Calculated properties

Crystal	Symmetry	System	Theory	Remark	Result	experiment
Ba₂CN₂Br₂	C2/m, #12	(001) in-plane biaxial strain of -1.5%, no out-of-plane cell relaxation	HSE06+BSE	-	exciton binding energy (lowest direct state) 1.183 eV; lowest dipole-allowed exciton energy 4.652 eV; index of refraction n at a wavelength of 589 nm accounting for electron-hole attraction 2.008	-
TiRh₆Ir	Fm3̄m, #225	-	DFT-r2SCAN	-	avg. Bader vol. (Ti) 8.9 Å³; avg. Bader vol. (Rh) 14.4 Å³; avg. Bader vol. (Ir) 15.4 Å³	-
BaMg₄Cu	Pmma, #51	-	DFT-r2SCAN	-	Ba 5d PDOS at EF (states/eV/Ba atom) 1.34; Cu 3d PDOS at EF (states/eV/Cu atom) 0.055	-
CaYO2(O2)	Cm	-	HSE06, on the structure from r2SCAN, of the electrons alone, at long wavelengths	-	birefringence δ 0.179; RI 1.790	-
CrIrNi	P2₁/m, #11	-	DFT-r2SCAN	-	mean nearest-neighbour (NN) distance of nickel for a coordination number of 12 2.563 Å	-
sulvanite-type copper tantalum sulfide	P4̄3m, #215	-	DFT-HSE06	-	computed band gap Eg 2.93 eV	optical gap 2.7 eV (at an unstated temperature, by optical absorption)
BaScIrO₆	P312, #149	-	DFT-r2SCAN	-	energy offset ΔE to the next same-spin valence band 0.01 eV	-
BaZn₁₂	I4/mmm, #139	-	DFT-r2SCAN	-	volume-normalised absorption cross-section of a small spherical particle in water over 400–700 nm 7.6 μm²/μm³; volume-normalised absorption cross-section of a small spherical particle in water over 700–1350 nm 2.5 μm²/μm³	-
SrCrSi4O10	P4/ncc	neutral O vacancy, site 8f at 0.54 0.46 0.25, O-rich	r2SCAN+U	-	formation energy E_f 5.68 eV	-
RhPd₂Sn₄	C2/m, #12	-	DFT-r2SCAN	-	worst-axis resistivity scaling figure of merit ρ0 × λ 26.9 ×10⁻¹⁶ Ω m²	-
Ge₂SnS₂Te	P3m1, #156	-	DFT-r2SCAN	doubtful: it relaxed to a cell whose proportions differ from the given one's by over 8%	lowest optical phonon frequency at Γ (imaginary shown as negative) 47.19 1/cm	-
ScInN₂	R3̄m, #166	at 4 GPa	DFT-PBEsol	-	lowest optical phonon frequency at Γ (imaginary shown as negative) 141.5 1/cm; average κL at 300 K 14.46 W m-1 K-1; basal-plane (⊥ c) lattice thermal conductivity at T = 300 K 15.14 W m-1 K-1; lattice thermal conductivity κL along c at 300 K 13.09 W m-1 K-1; isotopically pure lattice thermal conductivity κ_pure at 300 K, averaged over x, y and z 14.47 W m-1 K-1	-
TbMgCo₄	F4̄3m, #216	-	DFT-r2SCAN	-	net non-4f magnetic moment 5.57 μB per formula unit; magnetization excluding 4f moments 0.75 T; percentage spin polarisation at EF without 4f moments -65	-
CaCl₂(010)/Ba₃SiO₅(112)	-	-	r2SCAN+rVV10 with HSE06 band edges	-	VBO (CaCl₂ relative to Ba₃SiO₅) -2.89 eV; CBO (CaCl₂ relative to Ba₃SiO₅) -0.783 eV	-
Ba₂ThRuO₆	C2/m, #12	-	DFT-r2SCAN	-	computed band gap Eg 0.32 eV	-
SiH3Te	P-1	-	r2SCAN+rVV10 shifted to the HSE06 gap	-	computed absorption threshold measured from the band-gap energy 0.02 eV; energy at which direct absorption first reaches 10 per micrometre 0.55 eV; direct absorption coefficient at 589 nm 1.0 per μm; theoretical maximum power conversion efficiency of a 0.5 μm thick solar cell from direct absorption 14.7 %	-
Hf₂NbSi₂	P4/mbm, #127	-	DFT-r2SCAN	-	mean Bader effective charge QB of Hf 1.35 e; mean Bader effective charge QB of Nb 0.37 e; mean Bader effective charge QB of Si -1.54 e	-
ZnSnSbAs	Cc, #9	holes	r2SCAN+SOC	The undoped crystal's own electrons and holes change the coefficient by 10 μV/K or more up to 10¹⁸ per cm³ at 300 K, up to 10¹⁹ at 600 K and up to 10¹⁹ at 900 K, and the second set's often at heavier doping and lower temperature too. Those values, of which some even have their sign reversed, hang on the gap, and on giving electrons and holes the same relaxation time. r2SCAN usually makes a gap too narrow. HSE06 gives these bands a gap of 0.45 eV	peak τ-scaled power factor σS²/τ at 300 K 5.0 ×10¹⁰ W/(m K² s); peak τ-scaled power factor σS²/τ at 600 K 19 ×10¹⁰ W/(m K² s); peak τ-scaled power factor σS²/τ at 900 K 38 ×10¹⁰ W/(m K² s)	-
ZrCu2P2	Cmcm	-	DFT-r2SCAN	-	atomic volume 14.3 Å^3/atom	-
RbK₂NaRu₂O₈	P2₁/c, #14	-	DFT-r2SCAN	-	total magnetic moment per atom 0.00 μ_B/atom	-
BeSnAsP	Cc	-	DFT-r2SCAN	signs depend on the cell's orientation	electro-optical coefficient r62 0.10 pm/V; electro-optical coefficient r31 0.09 pm/V; electro-optical coefficient r33 0.06 pm/V; electro-optical coefficient r21 0.04 pm/V	-
YbMgNi4	F-43m	-	DFT-r2SCAN	-	Yb 5d electron count per atom (filled states) 2.8; occupied Yb 5d band centre relative to EF -2.87 eV; Yb 4f electron count per atom (filled states) 13.6; Ni 3d electron count per atom (filled states) 8.9; occupied Ni 3d band centre relative to EF -1.84 eV	-
α-NbO2	I41/a	-	DFT-PBE	-	static dielectric constant 40.0	static permittivity 17.5 (low-temperature tetragonal, along c, 298 K, IR reflectance oscillator fit)
Sr2RhH5	I4mm	-	r2SCAN+SOC	-	VB spin splitting 5 meV; spin splitting of the conduction band 0.00 meV; conduction-band spin-splitting constant α 0.07 eV Å	-
Ge₂P₂S₆	Pc, #7	S-site Br, under growth conditions most conducive to the defect, on the 2a site at (0.97, 0.23, 0.55)	r2SCAN+rVV10 with HSE06 band edges	-	formation energy in the +1 charge state with the Fermi level at the valence band maximum 0.04 eV; formation energy in the -1 charge state with the Fermi level at the valence band maximum 2.78 eV	-
CaCoSi₃	I4mm, #107	-	DFT-r2SCAN	-	spectral width of the hyperbolic regime 0.00 eV; average interband dielectric loss factor ε″ over the 800–2500 nm band 40	-
LaMgPtZn₂	Imm2, #44	-	DFT-r2SCAN	-	ε2 at 3 eV excluding the intraband (Drude) term 9.1; ε2 at 5 eV excluding the intraband (Drude) term 5.3	-
AuGeSb₂	I4̄2d, #122	-	r2SCAN+rVV10	-	Sb 5s electron count per atom (filled states) 1.7; occupied Sb 5s band centre relative to EF -9.44 eV; Sb 5p electron count per atom (filled states) 3.3; occupied Sb 5p band centre relative to EF -3.15 eV	-
BaMg3Ga2	Immm	-	DFT-r2SCAN	-	dNN(Mg–Ga) 2.69 Å; smallest gallium–gallium separation d_min 2.85 Å; dNN(Ba–Ga) 3.41 Å	-
Zn₄HfN₄	Cmcm, #63	-	DFT-r2SCAN	-	atomic volume 12.3 Å^3/atom	-
C₁₄H₁₂Co₃N₂O₁₂	P1̄, #2	temperature: 300 K	r2SCAN+rVV10	-	median mean free path Λ of thermal energy carriers 22 nm; median group velocity vg of the heat carriers 3.0 km/s; thermal-conductivity-weighted median phonon lifetime 7.6 ps	-
Ga₅As₄P	C222₁, #20	-	r2SCAN+rVV10	-	atomic volume 22.0 Å^3/atom	-